{"compound": "rhombohedral Cr1 Fe3 O8 Zn2", "space_group": "R-3m", "system": "evaluated at temperature T = 300 K", "method": "r2SCAN+U", "phononic part of the thermal conductivity [W/mK]": 22, "isotopically pure lattice thermal conductivity [W/mK]": 22, "lattice thermal conductivity at a grain size of 100 nm [W/mK]": 9.0, "lattice thermal diffusivity α_L [mm²/s]": 7.4, "C_V [MJ/(m³ K)]": 2.98, "heat-capacity-weighted anharmonic phonon linewidth as a percentage of frequency": 1.4}
{"compound": "rhombohedral Cu1 O2", "space_group": "R-3m", "system": "2D slab, layer number N = 1", "method": "r2SCAN+D3(BJ)", "cleaving energy [J/m^2]": 0.57}
{"compound": "rhombohedral Ag3 B1 O3", "space_group": "R-3c", "system": "oxygen self-interstitial", "method": "HSE06 hybrid DFT", "(+1/0) charge transition level above the VBM [eV]": 0.53, "donor ionization energy (+1/0) [eV]": 1.69, "acceptor ionization energy (0/-1) [eV]": 0.62, "(0/-1) charge transition level below the CBM [eV]": 1.59, "(-1/-2) charge transition level above the VBM [eV]": 1.05, "(-1/-2) charge transition level below the CBM [eV]": 1.17}
{"compound": "tetragonal Fe1 Nb1 O6 Ta1", "space_group": "P42nm", "method": "r2SCAN+U", "Curie–Weiss temperature [K]": -5.9}
{"compound": "YTiGe", "space_group": "I4/mmm", "method": "r2SCAN meta-GGA", "mean Bader effective charge Q_B of Y [e]": 1.52, "mean Bader effective charge Q_B of Ti [e]": 0.72, "mean Bader effective charge Q_B of Ge [e]": -2.24}
{"compound": "monoclinic Ca2 O8 Sn1 Ti2", "space_group": "C2/m", "method": "rigid-ion Morse (force field)", "G_Hill [GPa]": 49.37, "Young's modulus (Voigt–Reuss–Hill average) [GPa]": 130.9, "Poisson's ratio (Voigt–Reuss–Hill average)": 0.325, "longitudinal sound speed in the polycrystalline material [km/s]": 6.811, "v_t (polycrystal) [km/s]": 3.465, "Debye temperature from elastic constants [K]": 490.1}
{"compound": "HfZrTiNi3PdAs4", "space_group": "Pm", "method": "r2SCAN meta-GGA", "mean Hf Bader volume [Å3]": 13.4, "mean Zr Bader volume [Å3]": 13.4, "mean Ti Bader volume [Å3]": 10.6, "mean Ni Bader volume [Å3]": 12.8, "mean Pd Bader volume [Å3]": 17.7, "mean As Bader volume [Å3]": 20.4}
{"compound": "trigonal Cl6 Na1 Pu1 Rb1", "space_group": "P-31c", "method": "r2SCAN+rVV10", "size of the spin moment per plutonium atom with spin-orbit interaction included [Bohr magnetons]": 3.66, "net spin magnetic moment including spin–orbit interaction [μB per formula unit]": 3.84}
{"compound": "orthorhombic Ca1 In1 Pt1", "space_group": "Pnma", "method": "r2SCAN meta-GGA", "absorption cross section per unit volume of a small sphere in water from 400 to 700 nm [μm²/μm³]": 21, "absorption cross section per unit volume of a small sphere in water from 700 to 1350 nm [μm²/μm³]": 6.7}
{"compound": "trigonal Al1 As1 In2 N2", "space_group": "P3m1", "system": "neutral vacancy on the nitrogen sublattice (next to 4 In), 24 atoms/cell", "method": "HSE06 hybrid DFT", "density of states N(E) averaged over approximately E_F ± 0.4 eV [states/eV per atom]": 0.138}
{"compound": "Si(001) with a TiB overlayer", "method": "r2SCAN meta-GGA", "interfacial energy [J/m^2]": 1.33}
{"compound": "MgVO3", "space_group": "Cmcm", "system": "+2.4% biaxial strain in the (100) plane", "method": "GGA-PBEsol", "atomic volume [Å³ per atom]": 14.4, "lab value": "unstrained MgVO3 (Cmmm): volume = 13.88 Å³/atom (diffraction)"}